Simulation summary

Within DFT (r2SCAN), Hf2ScP in Cmcm, no. 63 is found to have a mean atomic volume of 19.6 A^3/atom.
Within rev-vdW-DF2, 2H-tantalum(IV) sulfide ((0001)-plane biaxial strain: -3%) is found to have a mean atomic volume of 18.0 A^3/atom. As measured, unstrained TaS2 (P63/mmc) has a volume of 19.18 Å³/atom (diffraction).
Within PET-OMat-S (machine-learned potential), Ga5NiPdSr in Imm2, no. 44 is found to have a mean atomic volume of 18.6 A^3/atom.
Sr3Si4 in P42/mnm, no. 136 was studied in DFT (r2SCAN), where its mean atomic volume equals 27.1 A^3/atom.
Within WC, GaIn3As4 in Amm2, no. 38 is found to have a mean atomic volume of 28.3 A^3/atom.
Within TM, TaCr7 in I4/mmm (at 6 GPa) is found to have a mean atomic volume of 11.8 A^3/atom.
rock-salt cadmium selenide ((110)-plane biaxial strain: -2.4%) was studied in DFT (PBEsol), where its mean atomic volume equals 21.7 A^3/atom. In the lab, unstrained CdSe (P63mc) shows a volume of 28.05 Å³/atom (diffraction).
Within r²SCAN+rVV10, BiCeSrBaO6 in P-1, no. 2 is found to have a mean atomic volume of 16.2 A^3/atom.
Sc2AlB6 in P6/mmm was studied in DFT (r2SCAN), where its mean atomic volume equals 9.4 A^3/atom.
CsYPuI6 in P312 was studied in r²SCAN+rVV10, where its mean atomic volume equals 49.9 A^3/atom.
Within DFT (r2SCAN), Ir2ScAgO6 in R3, no. 146 is found to have a mean atomic volume of 11.8 A^3/atom.
Within DFT (r2SCAN), ScNiZn in Pnma is found to have a mean atomic volume of 15.3 A^3/atom.
Hg3CdRh2 in Cmmm, no. 65 (uniaxial [010] strain of -1.5%) was studied in hybrid DFT (HSE06), where its mean atomic volume equals 17.8 A^3/atom.
Sn2Ir in Fm-3m, no. 225 ((110)-plane biaxial strain: +1.5%) was studied in MS1, where its mean atomic volume equals 21.4 A^3/atom. In the lab, unstrained Sn2Ir (Fm-3m) shows a volume of 21.22 Å³/atom (diffraction).
Within r²SCAN+rVV10, PaTe2Cl2 in C2/m, no. 12 is found to have a mean atomic volume of 30.6 A^3/atom.
Within r²SCAN+rVV10, PbFrSb in C2/m, no. 12 is found to have a mean atomic volume of 42.9 A^3/atom.